Simulation summary

At the r2SCAN+rVV10 level, C16H10BrNO3 in P-1, triclinic shows a mean Bader charge (C) of 0.24 e, a mean Bader charge (H) of 0.13 e, a mean Bader charge (O) of -1.21 e, a mean Bader charge (N) of -1.33 e and a mean Bader charge (Br) of -0.12 e.
According to DFT (r2SCAN), RhIrCuGa in F-43m has an interband ε2 (0.5 eV) of 34, an interband ε2 (0.75 eV) of 41, an interband ε2 (1 eV) of 27, an interband ε2 (1.25 eV) of 17, an interband ε2 (1.5 eV) of 13 and an interband ε2 (2 eV) of 18.
At the r2SCAN+rVV10 level, the silver gold aluminum telluride AgAu2AlTe4 in I-42m, tetragonal shows a field gradient Vzz (Te) of -13.5 ×10²¹ V/m² and a field gradient's asymmetry (Te) of 0.43.
At the rev-vdW-DF2 level, the titanium nickel oxide Ti4Ni2O in Fd-3m, cubic shows a bulk modulus of 177 GPa.
According to DFT-PBEsol, As4CdGe2Zn in I-4, tetragonal has a lowest optical phonon at the zone centre (negative if imaginary) of 52.06 cm⁻¹.
According to DFT (r2SCAN), AsOPuZn in R-3m, rhombohedral has a sizes of spin moments (with spin-orbit coupling, Pu) of 4.14 μB and a net spin moment (with spin-orbit coupling) of 4.86 μB per formula unit.
At the r2SCAN+U+rVV10 level, Cl2Ga2I6Mn in C2/m, monoclinic shows an energy above hull of 25 meV/atom, a density of 4.27 g/cm³ and a formation energy with spin-orbit coupling of -0.805 eV/atom.
According to DFT (r2SCAN), YScIr4 intermetallic in F-43m, cubic has a permittivity at 633 nm (ε1) of -6.4 and a permittivity at 633 nm (ε2) of 56.
At the r2SCAN+rVV10 level, C12H11ClN4O4 in P-1, triclinic shows an electron mass (at 16° from [110]) of 2.0 m_e and an electron mass (at 15° from [1−10]) of 9.2 m_e.
According to DFT-PBEsol, the cadmium tin selenide CdSn4Se5 in I4/m, tetragonal ((001) biaxial strain, ε = +0.75%) has a volume of 25.9 Å³/atom.
According to DFT (r2SCAN), Sn-119 Moessbauer spectrometry of Cu3Sn intermetallic in Pm-3m, cubic has an isomer shift against CaSnO3 or SnO2 (Sn) of 1.58 mm/s and a quadrupole splitting (Sn) of 0.00 mm/s.
At the DFT (r2SCAN) level, Sc4Mg5 intermetallic in I4/mmm, tetragonal shows a volume of 23.6 Å³/atom.
At the r2SCAN+U level, Ba2Ce2O5 in C2/m shows an electrons per atom (filled shells, O 2p) of 5.0 and a band centre from the valence band top (filled shells, O 2p) of -3.89 eV.
According to r2SCAN+U, the manganese tin oxide MnSnO4 in Cmmm, orthorhombic has a bulk over shear modulus of 2.01, a longitudinal sound speed of 7.73 km/s, a transverse sound speed of 4.23 km/s, a mean sound speed of 4.71 km/s, a Debye temperature of 637 K and a minimum lattice thermal conductivity of 1.9 W/(m K).
At the r2SCAN+U level, a neutral missing oxygen atom in titanium vanadium oxide TiV2O4 in Fd-3m, cubic (under oxygen-rich conditions) shows a change of net moment of 0.0 μB.
At the PBEsol+DMFT level, Pt substituting for Ti in Ti2GaC MAX phase in P63/mmc (1 in 16) shows a largest lasting moment of a d shell in the paramagnet of 0.092 μB and a largest instantaneous moment of a d shell of 1.556 μB.
According to r2SCAN+SOC, the strontium copper indium nitride Sr8Cu3In4N5 in Immm, orthorhombic (remark: The undoped crystal's own electrons and holes change the coefficient by 10 μV/K or more up to 10²⁰ per cm³ at 300 K, up to 10²⁰ at 600 K and up to 10²¹ at 900 K, and the second set's often at heavier doping and lower temperature too. Those values, of which some even have their sign reversed, hang on the overlap, and on giving electrons and holes the same relaxation time. r2SCAN can close a real gap) has a undoped conductivity over relaxation time (300 K) of 83 ×10¹⁸ per Ω m s, a undoped conductivity over relaxation time (600 K) of 89 ×10¹⁸ per Ω m s and a undoped conductivity over relaxation time (900 K) of 93 ×10¹⁸ per Ω m s.
At the hybrid DFT (HSE06) level, C13H13Cl2NO in P21, monoclinic shows a calculated band gap of 4.72 eV.
According to DFT (r2SCAN), AsBCa3O3 in P63/mmc, hexagonal has a magnetic moment of 0.00 μB/atom.
At the hybrid DFT (HSE06) level, the indium tin telluride In2SnTe in I-42d, tetragonal shows a calculated band gap of 0.34 eV.
According to DFT (r2SCAN), the chromium rhodium telluride CrRh2Te4 in C2/m, monoclinic has a states at Fermi level with spin-orbit coupling of 0.33 per eV per atom.
According to DFT (r2SCAN), Ba2Au4Zn3Bi intermetallic in P-4m2, tetragonal has a nearest neighbours (Au–Zn) of 2.57 Å, a nearest neighbours (Au–Bi) of 2.89 Å and a nearest neighbours (Ba–Au) of 3.49 Å.
At the r2SCAN+rVV10 level, the silver indium gallium selenide Ag3InGa2Se6 in I-4, tetragonal shows an energy above hull of 1 meV/atom, a cohesive energy of 3.38 eV/atom and a density of 5.71 g/cm³.
At the r2SCAN0 level, Ge6SnSi3C6 in Pm (+2% biaxial strain in the (001) plane) shows a calculated band gap of 1.49 eV.
According to DFT (r2SCAN), the titanium selenide Ti2Se in P63/mmc, hexagonal (lattice fixed to that of Hf2Se) has an elastic constant C33 of 151.8 GPa, an elastic constant C44 of 48.74 GPa, a Poisson's ratio (Hill average) of 0.160, a longitudinal speed of sound in a polycrystal of 4.893 km/s, a transverse speed of sound in a polycrystal of 3.114 km/s and an elastic Debye temperature of 370.1 K.
According to DFT (r2SCAN), HfPd2 in Cmcm has a states at the Fermi level of 0.42 per eV per atom.
At the r2SCAN+rVV10 level, C8H12FeKN8 in C2/c, monoclinic shows a bulk modulus of 15 GPa.
At the DFT (r2SCAN) level, Ir-193 Moessbauer spectrometry of calcium iridium boride Ca3Ir2B in C2/c, monoclinic shows an isomer shift against Ir metal (Ir) of 2.15 mm/s.
At the r2SCAN+rVV10 level, SrPb3S4 in Pm-3m shows a density of 6.56 g/cm³, an energy above competing phases of -3 meV/atom and a cohesive energy of 4.06 eV/atom.
At the r2SCAN+D4 level, Al3AsGa2P4 in Imm2, orthorhombic shows a lowest optical phonon at the zone centre (negative if imaginary) of 81.08 cm⁻¹, a mean electronic relative permittivity of 8.258 and a long-wavelength refractive index (mean over directions) of 2.874.
At the r2SCAN+U level, the manganese titanium oxide MnTiO3 in R3c, rhombohedral shows a largest atomic moment of 4.16 μB, a magnetisation of 0.00 T and a lead of parallel spins over the best other order of -22 meV per magnetic atom. In the lab, it shows an ordered moment of 3.9 μB (for Mn, 2 K, neutron diffraction).
According to r2SCAN+rVV10, the lithium tin bromide LiSn2Br6 in Pnnm, orthorhombic has a permittivity at 633 nm (ε1) of 5.2 and a permittivity at 633 nm (ε2) of 0.56.